DFT results

When In1 Nb3 O9 (No. 4) is calculated with r2SCAN, the spontaneous polarization is 4.4 μC/cm², the upper limit of the energy barrier to polarisation reversal is 5.0 meV/atom, the potential-well depth of the polar phase (upper limit) is 5.0 meV/atom, the upper limit of the intrinsic coercive field is 25.4 MV/cm and the E_nonpolar − E_polar is 5.0 meV/atom. We ran HSE06 on Ba2 S6 Se1 (No. 2) and found that its high-frequency dielectric constant is 5.06, its n is 2.25, its linear birefringence is 0.386, its R (below Eg) is 0.148 and its electronic polarizability volume is 34.0 Å³ per formula unit. When B5 F3 O7 Pb1 (No. 36) (at a temperature of 300 K) is calculated with r2SCAN, the median group velocity of heat-carrying phonons is 2.0 km s⁻¹. We ran GW (G₀W₀@r2SCAN) on Cd3 S1 Te2 (No. 156) and found that its calculated smallest direct gap is 1.23 eV, its quasiparticle renormalization factor Z at the VBM is 0.77, its Z(CBM) is 0.79, its calculated E_gap with SO coupling is 0.97 eV and its calculated SOC-corrected minimum direct gap is 0.97 eV. We ran r2SCAN+rVV10 with HSE06 band edges on β-Ta2N(10-10) on top of cubic BaS(100) (remark: this method failed a lab check: a barrier's change between two metals on one substrate) and found that its Schottky barrier height for electrons is 0.106 eV and its Schottky barrier height for holes is 2.96 eV. When W2FeB2 (P4/mbm) (+0.5% uniaxial strain along [001]) is calculated with PBEsol, the lattice parameter a is 5.700 Å, the cell length c is 3.173 Å, the volumetric mass density is 14.34 g/cm³, the average nearest-neighbor distance ⟨dNN⟩ is 2.118 Å, the minimum distance from W to its nearest neighbors is 2.304 Å and the d_max from W to its first coordination shell is 2.331 Å. Experimentally, unstrained W2FeB2 (U3Si2 type, P4/mbm) has a = 5.69, c = 3.162 Å (high-temperature phase). When C16 Zr2Ni (I4/mcm) is calculated with r2SCAN0, the net spin moment is 0.03 μ_B/atom. We ran r2SCAN on S1 Se1 Zn2 (No. 156) and found that its implicit (volume expansion) part of the temperature derivative of the energy gap at 300 K is -0.08 meV/K, its band gap shift due to zero-point lattice expansion is -19 meV and its thermal expansion contribution to the band gap renormalization at 300 K (including zero-point expansion) is -32 meV. We ran r2SCAN on BaPa(PO4)2 (C2/c) and found that its net spin moment is 0.00 μ_B/atom. We ran r2SCAN on Cu1 Y1 Zn1 (No. 62) and found that its electric field gradient Vzz at Zn is 3.24 ×10²¹ V/m², its (Vxx − Vyy)/Vzz at the Zn site is 0.47, its magnitude of the Zn quadrupole coupling constant is 9.57 MHz and its highest-frequency Zn NQR line is 2.76 MHz. When amorphous SiZrOxNy (Si:Zr = 86:14, O:N = 44:56) is calculated with r2SCAN+rVV10 (remark: a learned potential made the glass; this method failed its lab check; its conductivities tend to be low), the Allen-Feldman thermal conductivity at 300 K is 1.01 W/mK and the thermal diffusivity D at T = 300 K is 0.510 mm²/s. When C15 HfZn2 (Fd-3m) is calculated with vdW-DF-cx, the lattice parameter a is 7.242 Å. In the lab, HfZn2 (Fd-3m) shows a = 7.32 Å (diffraction). We ran r2SCAN on I1 La2 O8 Tl1 (No. 12) and found that its mean Bader atomic volume of thallium is 19.9 Å3, its mean Bader atomic volume of lanthanum is 18.6 Å3, its mean Bader atomic volume of iodine is 8.5 Å3 and its mean Bader atomic volume of oxygen is 14.6 Å3. When Br1 Cl5 Cs2 Ge1(100) surface (No. 107) (3.7 Å thick film) is calculated with r2SCAN, the CBM depth below vacuum is 4.07 eV. We ran r2SCAN+rVV10 on rhombohedral Ga2O3(0001) covered by trigonal PtSe2(0001) and found that its shortest interfacial contact distance is 2.76 Å and its interface dipole (ID) is -0.74 eV. We ran HSE06 + SOC on holes in BaMg2Sb2 (P-3m1) and found that its (PF/τ)_max (900 K, abs(S) ≥ 100 μV/K) is 29 ×10¹⁰ W/(m K² s).